Task: estimate the DFT (r2SCAN) result for TaB in contact with AlN(0001).
Answer: interfacial energy σ 3.27 J/m²

Q: What does r2SCAN+rVV10 give for 3C-SiC (F-43m)?
A: The cell volume per atom is 10.3 Å³ per atom.
As measured, it has a volume of 10.35 Å³/atom (diffraction).

Task: estimate the r2SCAN+rVV10 result for UO2(H2AsO4)2·H2O (#15).
Answer: V_zz at the U nucleus 108 ×10²¹ V/m², asymmetry parameter of the electric field gradient at U 0.02, V_zz at the As nucleus -4.08 ×10²¹ V/m², asymmetry parameter of the electric field gradient at As 0.61, unsigned quadrupole coupling constant (QCC) of As 30.7 MHz and frequency of the uppermost As NQR line 16.2 MHz

Q: What does DFT (r2SCAN) give for KAgB2Cl8 (R-3)?
A: The electron occupation of the 3p subshell per potassium atom is 6.0, the occupied K 3p band centre relative to the VBM is -12.18 eV, the electron occupation of the 4d subshell per silver atom is 9.9, the occupied Ag 4d band centre relative to the VBM is -1.41 eV, the electron occupation of the 2p subshell per boron atom is 2.1 and the electron occupation of the 3p subshell per chlorine atom is 5.3.

Task: estimate the DFT (r2SCAN) result for Cd2 Te3 Zn1 (#156) ((0001) plane strained biaxially by +1%).
Answer: lowest optical-branch frequency at the BZ center (negative for an imaginary mode) 27.74 cm⁻¹

Task: estimate the hybrid DFT (HSE06) result for Al1 O5 Ti1 Y1 (#55).
Answer: high-frequency dielectric constant ε_∞ 3.96, refractive index 1.99, Δn 0.059, below-bandgap Fresnel reflectance 0.110 and α_e 10.4 Å³ per formula unit

Q: What does PET-OMat-S (machine-learned potential) give for Al3 As2 Ga5 P6 (#8)?
A: The E_form is -0.46 eV/atom.

Task: estimate the DFT (r2SCAN) result for Nb10Ge7 (P-3m1).
Answer: electron occupation of the 4d subshell per niobium atom 4.3, normalized first moment of the occupied Nb 4d projected density of states about E_F -2.70 eV, electron occupation of the 4s subshell per germanium atom 1.2, normalized first moment of the occupied Ge 4s projected density of states about E_F -9.75 eV, electron occupation of the 4p subshell per germanium atom 2.8 and normalized first moment of the occupied Ge 4p projected density of states about E_F -3.80 eV

Task: estimate the DFT (r2SCAN) result for Ga5 Mn6 (#12).
Answer: average volume of manganese atoms by Bader partitioning 13.1 Å³ and average volume of gallium atoms by Bader partitioning 16.9 Å³

Task: estimate the r2SCAN+rVV10 result for Zn3AlSb3 (C2).
Answer: volumetric mass density 5.49 g/cm3, decomposition energy ΔE_d (compound minus competing phases) 32 meV atom⁻¹ and atomisation energy per atom 2.52 eV/atom

Q: What does r2SCAN+rVV10 give for Sb2 Sn1 Zn2 (#108)?
A: The plasma frequency ω_p is 2.65 eV, the root mean square (RMS) electron velocity on the Fermi surface is 5.85 ×10⁵ m/s, the ρλ is 45.2 ×10⁻¹⁶ Ω m², the minimum unscreened plasma frequency is 2.56 eV, the max. plasma freq. is 2.84 eV and the product of bulk resistivity and mean free path (ρ_0λ) along the optimal axis is 39.7 ×10⁻¹⁶ Ω m².

Q: What does DFT (r2SCAN) give for O2 S22 Sr6 V9 (#2)?
A: The electron density-of-states effective mass is 6.7 m_0, the N_C (300 K) is 4.3e+20 cm^-3, the E(next same-spin CB) − E(lowest CB) is 0.00 eV, the absolute energy difference between the majority- and minority-spin conduction band edges is 0.41 eV, the m_h* is 12 m_0 and the hole density-of-states effective mass is 3.9 m_0.

Task: estimate the DFT (r2SCAN) result for In2 Mg1 Pt3 (#10).
Answer: volume-normalized absorption cross section of a small nanosphere in water (400–700 nm) 21 μm²/μm³ and volume-normalized absorption cross section of a small nanosphere in water (700–1350 nm) 5.1 μm²/μm³

Task: estimate the DFT-PBEsol result for Ge1 Mg1 O8 P2 (#12) (uniaxial strain ∥ [001]: -2%).
Answer: strain-induced change in total energy 1.511 meV atom⁻¹ and longitudinal stress in uniaxial tension (+) or compression (−) -2.335 GPa

Q: What does DFT (r2SCAN) give for a nearest-neighbor Ga_{Si}–Ga_{Si} pair in silicon (Si)?
A: The minimum energy found with respect to the nearest pair for charge -2 and defect–defect distance 3.85 Å is -0.25 eV, the minimum energy found with respect to the nearest pair for charge -2 and defect–defect distance 4.52 Å is -0.34 eV and the minimum energy found with respect to the nearest pair for charge -2 and defect–defect distance 5.45 Å is -0.37 eV.

Task: estimate the PET-MAD-S 1.6 (machine-learned potential) result for aluminum vanadate (AlVO4) (#227).
Answer: lowest optical-branch frequency at the BZ center (negative for an imaginary mode) 156.3 cm⁻¹

Q: What does DFT (r2SCAN) give for the Hf2 N5 Sc1 Zr1(130) surface (#63)?
A: The surface energy per unit area is 1.73 J/m².

Q: What does DFT (r2SCAN) give for the Al1 B1 O4 Sr1(110) surface (#56) (top layer O, then O, from the bulk band edges)?
A: The surface ionisation energy is 7.42 eV.

Q: What does r2SCAN+U give for Co1 Cs1 F4 (#140)?
A: The Θ_CW is -355 K.

Task: estimate the r2SCAN with spin–orbit coupling result for hole carriers in Ca2 Na3 O6 Ta1 (#70).
Answer: S at carrier concentration 1e+18 cm⁻³ and T = 600 K 824 μV K⁻¹, S at carrier concentration 1e+19 cm⁻³ and T = 600 K 626 μV K⁻¹, S at carrier concentration 1e+20 cm⁻³ and T = 600 K 428 μV K⁻¹ and S at carrier concentration 1e+21 cm⁻³ and T = 600 K 232 μV K⁻¹

Task: estimate the DFT (r2SCAN) result for titanium diarsenide (TiAs2) (#58).
Answer: (1/ρ)(dρ/dT) at 300 K 0.38 % per K, volume resistivity at 77 K 11 micro-ohm cm, 8 nm wire resistivity at 300 K along the best of three axes 95 micro-ohm cm, 300 K current-weighted mean free path of conduction electrons 7.8 nm, Drude scattering time τ at 300 K 21 fs and electronic thermal conductivity LσT at 300 K (Wiedemann–Franz) 8.6 W/m·K

Task: estimate the DFT (r2SCAN) result for Al1 Au1 S2 (#194) (temperature: 300 K).
Answer: κ_ph 18 W/m·K, monoisotopic lattice thermal conductivity 18 W/m·K, lattice contribution to the thermal conductivity with 100 nm grains 9.6 W/m·K, thermal diffusivity of the lattice 9.8 mm²/s, heat capacity at constant volume (C_v) 1.86 MJ/(m³ K) and C_v-weighted anharmonic phonon linewidth as % of frequency 1.3

Task: estimate the DFT (r2SCAN) result for Nb2Co3Ir (P63/mmc).
Answer: Nb-4d N(E_F) per eV per Nb atom 1.47, Co-3d N(E_F) per eV per Co atom 1.04 and Ir-5d N(E_F) per eV per Ir atom 0.54

Task: estimate the DFT (r2SCAN) result for Bi1 F6 Li1 Zn1 (#163).
Answer: average volume of lithium atoms by Bader partitioning 2.9 Å³, average volume of bismuth atoms by Bader partitioning 17.4 Å³, average volume of zinc atoms by Bader partitioning 8.4 Å³ and average volume of fluorine atoms by Bader partitioning 14.5 Å³